Computed values

## In$_{5}$S$_{8}$Tl (No. 8)
r²SCAN results
calculated density: 5.10 g cm⁻³
E$_{hull}$ (compound itself excluded from the hull): 6 meV/atom
cohesive energy (E$_{coh}$): 3.44 eV atom⁻¹

## As$_{2}$Pa (No. 129)
PBEsol, at 300 K with vibrations results
mean atomic volume at T = 300 K from the PBEsol functional with lattice vibrations: 21.24 Å³ per atom
experiment: volume 21.33 Å³/atom (diffraction)

## N$_{2}$SbU$_{2}$ (No. 139)
PBE results
highest magnetic moment on any atom: 1.22 μ_B
magnetic polarization J: 0.38 T
magnitude of the spin polarization at the Fermi level: 100 %
energy by which FM order is favored over the best competing order: 33 meV per magnetic atom

## Cu3Au-type Ir$_{3}$Ti
PBEsol results
average DOS within approximately ±0.2 eV of the Fermi level: 0.679 states/eV per atom
⟨v$_{F}$⟩: 4.857 10⁵ m/s
arithmetic mean of the Voigt and Reuss shear moduli: 187.7 GPa
Young's modulus (Voigt–Reuss–Hill average): 472.8 GPa
C$_{11}$: 486.9 GPa
C$_{12}$: 248.8 GPa

## Ca$_{2}$F$_{18}$Pb$_{7}$ (No. 136)
PBEsol results
calculated density: 7.10 g cm⁻³

## Li$_{3}$O$_{4}$RbTi (No. 2)
r²SCAN results
calculated density: 3.55 g cm⁻³
E$_{hull}$ (compound itself excluded from the hull): 19 meV/atom
cohesive energy (E$_{coh}$): 4.88 eV atom⁻¹

## LuMg$_{3}$RbSe$_{5}$ (No. 186)
r2SCAN+rVV10 results
calculated density: 4.42 g cm⁻³
E$_{hull}$ (compound itself excluded from the hull): 36 meV/atom
cohesive energy (E$_{coh}$): 4.07 eV atom⁻¹

## BaP$_{2}$Se$_{6}$Sn (No. 4)
r2SCAN+rVV10 results
calculated density: 4.78 g cm⁻³
E$_{hull}$ (compound itself excluded from the hull): 14 meV/atom
cohesive energy (E$_{coh}$): 3.65 eV atom⁻¹

## AlInO$_{3}$ (No. 160)
PBEsol results
cell parameter a: 3.242 Å
length of lattice vector c: 17.93 Å
calculated density: 5.791 g cm⁻³
nearest-neighbor distance averaged over all atoms: 1.938 Å
shortest In–neighbor distance in the first coordination shell: 2.159 Å
distance from In to its farthest first-shell neighbor: 2.179 Å

## K5As4 (C2/m)
r2SCAN+rVV10 results
magnetic moment: 0.00 μ_B/atom

## O$_{2}$Te (No. 225)
r2SCAN+D4 results
magnetic moment: 0.00 μ_B/atom

## TeZn (No. 216)
PBE+D3 results
harmonic mean of the directional hole effective masses: 0.188 m_e
experiment: hole mass 0.68 m_e (zincblende, 300 K)

## C$_{4}$CuN$_{3}$ (No. 46)
r2SCAN+D4 results
min ω$_{opt}$(Γ): 62 cm⁻¹
highest phonon frequency at Γ with the non-analytical term correction: 2295 cm⁻¹

## As$_{2}$FeGa (No. 122)
HSE06 results
theoretical E$_{g}$ (direct): 1.39 eV

## Br$_{3}$Li$_{5}$O (No. 123)
PBE results
calculated density: 3.22 g cm⁻³
E$_{hull}$ (compound itself excluded from the hull): 21 meV/atom
cohesive energy (E$_{coh}$): 3.34 eV atom⁻¹

## BeCl$_{4}$Mn (No. 63)
r2SCAN+U+rVV10 results
average volume per atom: 20.9 Å³ per atom

## LaPt2Cd2 (I4/mmm)
r²SCAN results
highest zone-centre vibrational wavenumber excluding the longitudinal-optical (LO) shift: 155 cm⁻¹
frequency of the lowest-lying optical mode: 63 cm⁻¹
ν(La) for oscillation in unison with its own images: 75 cm⁻¹

## Al$_{3}$B$_{8}$Hf (No. 191)
PET-OMAD-S (machine-learned potential) results
bulk modulus: 192 GPa

## H$_{11}$Na$_{2}$Ta$_{4}$W$_{5}$ (No. 119)
r²SCAN results
calculated density: 12.19 g cm⁻³
cohesive energy (E$_{coh}$): 4.67 eV atom⁻¹
density of states at the Fermi level: 0.17 per eV per atom

## LiIn3Br6 (P21/c)
DD-RSH-CAM with spin-orbit coupling results
theoretical bandgap: 2.89 eV

## LiScSe2 (P-3m1)
r²SCAN results
average volume per atom: 22.6 Å³ per atom

## Ga$_{5}$NiY$_{3}$ (No. 189)
r²SCAN results
r2SCAN square-wire resistivity ρ (w = 8 nm, T = 300 K): 63.3 μΩ cm

## Mo$_{2}$O$_{3}$ (No. 70)
r2SCAN+U results
magnetic moment: 0.00 μ_B/atom

## monoclinic FeMoO5P (#15)
r²SCAN results
magnetic moment: 0.00 μ_B/atom

## BaC$_{4}$O$_{4}$ (No. 12)
r2SCAN+rVV10 results
frequency of the lowest-lying optical mode: 114 cm⁻¹
highest phonon frequency at Γ with the non-analytical term correction: 1818 cm⁻¹
total width of the hyperbolic bands: 326 cm⁻¹
lowest IR-active phonon frequency: 114 cm⁻¹

## ordered In$_{0.25}$Al$_{0.75}$P (No. 115)
PBEsol results
formation enthalpy: -0.47 eV atom⁻¹

## KTl2GaF6 (Fm-3m)
DD-RSH-CAM with spin-orbit coupling results
theoretical bandgap: 7.61 eV

## IrZn$_{2}$ (No. 123)
r²SCAN results
calculated density: 10.69 g cm⁻³
cohesive energy (E$_{coh}$): 3.62 eV atom⁻¹
density of states at the Fermi level: 0.31 per eV per atom

## N$_{2}$SrZn$_{2}$ (No. 164)
PBEsol results
average volume per atom: 13.3 Å³ per atom

## GaSe, doped with 10^16.5 cm⁻³ Mg, grown at 900 °C with anion share 1
VASP (PBEsol with hybrid band edges) results
common logarithm of the number of holes per cubic centimeter: 14.43
base-10 logarithm of the compensating charge per cubic centimeter: 16.54

## BN (P-6m2), sheet, 2 layers
LDA results
cleavage energy E$_{cl}$: 0.36 J/m²

## As$_{4}$FeGa$_{3}$ (No. 115)
r2SCAN+rVV10 results
magnetic moment: 0.00 μ_B/atom